tetragonal CoRh₂Sb by r2SCAN + SOC => spin magnetisation 0.44 T; vs measured: saturation moment per atom = 0.65 μB (tetragonal D0_22 Heusler, single crystal, 2 K, magnetometry)
MoMgB₄ (space group No. 71) by DFT-r2SCAN => mean interband ε2 from 800 to 2500 nm 35
ScCoC2 (space group Amm2) by TM => formation energy -0.38 eV per atom
Co₂Y₅O₁₂ (space group No. 1) by r2SCAN+U => highest phonon frequency 701 cm-1, highest longitudinal phonon frequency at gamma 669 cm-1, mean phonon frequency 361 cm-1, Debye temperature of the mean phonon frequency 693 K, widest phonon gap 0 cm-1, zero point energy 67.2 meV/atom